Simulation summary

Crystal; Symmetry; Case; Theory; Remark; Result; measured
SrHOCl; P3m1; -; r2SCAN; -; enthalpy of formation -2.32 eV per atom; -
Ba3CaRhO6; No. 167; -; r2SCAN; -; "Ba RMS displacement per axis at 298 K 0.080 Å; Ca RMS displacement per axis at 298 K 0.076 Å; Rh RMS displacement per axis at 298 K 0.061 Å; O RMS displacement per axis at 298 K 0.087 Å"; -
NbRhGe; No. 216; point defect As_Ge, growth conditions most conducive to defect formation; r2SCAN with HSE06 band edges; further charges may be stable; energy of defect formation with the Fermi level at the gap centre -0.22 eV; -
Sc2NbPd9; No. 123; -; r2SCAN; -; bulk elastic modulus 176 GPa; -
ditantalum pentoxide (Ta2O5); No. 63; -; r2SCAN; -; highest polar LO phonon frequency 931 cm⁻¹; -
CdZn2PBr3; No. 6; -; r2SCAN; without LO-TO splitting; maximum zone-center phonon frequency (no LO-TO splitting) 393 cm⁻¹; -
calcium metagermanate perovskite; No. 62; point defect Sb_Ge; r2SCAN with HSE06 band edges; further charges may be stable; "(+/0) donor level above the valence band 3.86 eV; (+/0) donor level below the conduction band 0.02 eV"; -
SmDyS2I2; No. 25; -; r2SCAN+rVV10 shifted to the HSE06 gap; -; "static index of refraction (electronic only) 2.18; optical permittivity ε_opt 4.75; RI at 589 nm 2.29; long-wavelength Δn 0.098; optical anisotropy Δn (589 nm) 0.124; ν_d 14"; -
Sc3Pt2Al; No. 71; (001) biaxial strain, ε = -3%; r2SCAN; -; "lattice parameter a 3.493 Å; unit-cell edge length b 4.224 Å; length of lattice vector c 14.89 Å; mass density 8.344 g cm⁻³; average nearest-neighbour interatomic distance 2.722 Å; shortest Al nearest-neighbour distance 2.741 Å"; -
4H-SiC–a-Si0.5Y0.5O1.5N0.17 interface; -; -; dielectric-dependent PBE0; a learned potential made the glass; calculated band gap of the dielectric 6.506 eV; -
phase Pi Al3Si2O7(OH)3; -; -; r2SCAN; -; "aluminum 3p occupation number per atom 0.7; occupied Al 3p band center relative to the valence band maximum -4.04 eV; hydrogen 1s occupation number per atom 0.3; occupied H 1s band center relative to the valence band maximum -6.38 eV; silicon 3p occupation number per atom 0.9; occupied Si 3p band center relative to the valence band maximum -4.41 eV"; -
RhPd2Cu; No. 123; -; r2SCAN + SOC; -; spin magnetisation 0.40 T; -
Ca3PbTi4O12; Pm; -; HSE06; -; "calculated direct gap E_g^dir 3.06 eV; calculated band gap with SOC 2.99 eV; calculated lowest direct bandgap including spin-orbit interaction 3.03 eV"; -
Y2TiVO6; No. 14; -; r2SCAN+U; -; "mass density 5.39 g cm⁻³; energy above the lowest-energy combination of other phases -13 meV per atom"; -
Sr(VO)2(AsO4)2; No. 19; -; r2SCAN+U; -; "vanadium 3d occupation number per atom 2.9; occupied V 3d band center relative to the valence band maximum -3.27 eV; arsenic 4s occupation number per atom 0.5; occupied As 4s band center relative to the valence band maximum -9.58 eV; arsenic 4p occupation number per atom 1.2; occupied As 4p band center relative to the valence band maximum -5.90 eV"; -
Ag2CdSiTe4; I-42m; -; r2SCAN+rVV10 shifted to the HSE06 gap; -; "static index of refraction (electronic only) 2.96; optical permittivity ε_opt 8.77; RI at 589 nm 3.42; long-wavelength Δn 0.064; optical anisotropy Δn (589 nm) 0.252; E_onset (direct absorption, α = 1/μm) 1.18 eV"; -
orthorhombic silicon monophosphide; -; -; HSE06; -; calculated direct gap E_g^dir 1.97 eV; band gap = 1.71 eV
corundum (aluminum(III) oxide); -; C_Al–F_O pair; r2SCAN; "C_Al–F_O(-3) has rearranged away from the named sites; C_Al–F_O(-4) can rearrange into a lower defect; C_Al–F_O(-4) has rearranged away from the named sites; C_Al–F_O(-4) may not be converged; C_Al–F_O can rearrange into a lower defect"; (3−/4−) transition level above the valence band 5.90 eV; -
BaSr2ZnTe4; P2/m; -; rSCAN; doubtful: it includes the strain energy of another functional's geometry; enthalpy of formation -1.43 eV per atom; -
beta-gallium sesquioxide; No. 12; F_O–Mg_Ga pair; HSE06; -; "(+/0) donor level above the valence band 0.48 eV; (+/0) donor level below the conduction band 3.70 eV"; -
Ta2VRu5; No. 55; -; r2SCAN; -; calculated VBM–CBM gap 0.00 eV; -
La2O2(SeO4); No. 15; -; r2SCAN + SOC; -; "valence-band spin splitting 0.00 meV; valence-band spin-splitting strength α_v 0.00 eV Å; spin-splitting energy ΔE (CB) 0.00 meV; conduction band spin splitting parameter α_c 0.00 eV Å"; -
Ba4SbPO; No. 107; -; r2SCAN+rVV10; -; enthalpy of formation -1.77 eV per atom; -
NaRu(PO4)2; No. 148; -; r2SCAN; -; "V_zz(Na) 0.96 ×10²¹ V/m²; quadrupole asymmetry parameter for sodium 0.04; Na quadrupolar coupling magnitude 2.41 MHz; highest-frequency Na NQR line 1.20 MHz; V_zz(Ru) -1.97 ×10²¹ V/m²; quadrupole asymmetry parameter for ruthenium 0.38"; -